Computed values

Task: estimate the HSE06 result for orthorhombic YMnO3 (Pnma).
Answer: highest Mn on-site moment magnitude within atom-centered spheres 3.33 Bohr magnetons
As measured, it has an ordered moment of 3.89 μB (for Mn, the amplitude of a sinusoidal modulation, at 1.7 K, by neutron diffraction, on a polycrystal).

Task: estimate the r2SCAN result for Ge$_{3}$(PO$_{4}$)F$_{3}$ (#1).
Answer: second-order elastic constant C$_{11}$ 53.0 GPa, second-order elastic constant C$_{12}$ 7.0 GPa, second-order elastic constant C$_{13}$ 2.7 GPa, second-order elastic constant C$_{22}$ 19.4 GPa, second-order elastic constant C$_{23}$ 9.2 GPa and second-order elastic constant C$_{33}$ 25.1 GPa

Q: What does r2SCAN give for La$_{3}$Si$_{2}$O$_{8}$F (#15)?
A: The effective mass of electrons is 5.30 m_0.

Q: What does r2SCAN give for intermetallic MgMnAu$_{2}$ (#123)?
A: The d$_{NN}$(Mg–Au) is 2.80 angstrom and the d$_{NN}$(Mn–Au) is 2.80 angstrom.

Q: What does r²SCAN+U give for thallium cadmium uranium chloride (TlCdUCl$_{6}$) (#163)?
A: The μ_0M_s is 0.12 T.

Task: estimate the r2SCAN result for intermetallic IrNi$_{5}$ (#12) (+1.6% uniaxial strain along [001], other dimensions held).
Answer: total magnetic moment per atom 0.78 μB per atom

Task: estimate the r²SCAN+rVV10 result for Ba2HBr2F (P-4m2) (at 300 K).
Answer: upper cut-off frequency enclosing 50% of the integrated spectral thermal conductivity κ(ω) for 100 nm grains 62 cm^-1 and upper cut-off frequency enclosing 90% of the integrated spectral thermal conductivity κ(ω) for 100 nm grains 101 cm^-1

Q: What does r2SCAN give for TlSe-type InGaSe$_{2}$ (#140) (remark: doubtful)?
A: The min. optical phonon freq. at Γ (imag. as negative) is -46.83 cm^-1.